{"compound": "BaPtSb", "space_group": "P-6m2, #187", "method": "PBEsol with the coupling to phonons", "γ [mJ/(mol K²)]": 9.11, "expt.": "Sommerfeld coefficient 6.87 mJ/(mol K²) (by heat capacity, on single crystals)"}
{"compound": "rock-salt ZrN", "method": "PBEsol with the coupling to phonons", "γ [mJ/(mol K²)]": 2.58, "expt.": "Sommerfeld coefficient 2.66 mJ/(mol K²) (nearly stoichiometric composition)"}
{"compound": "KCo₂As₂", "space_group": "I4/mmm, #139", "method": "PBEsol with the coupling to phonons", "γ [mJ/(mol K²)]": 5.38, "expt.": "Sommerfeld coefficient 6.9 mJ/(mol K²) (below 5 K, from the heat capacity, on a single crystal)"}
{"compound": "WC-type NbN", "space_group": "P-6m2, #187", "method": "PBEsol with the coupling to phonons", "γ [mJ/(mol K²)]": 0.60, "expt.": "NbN (phase not stated): Sommerfeld coefficient 2.6 mJ/(mol K²) (low-temperature specific heat)"}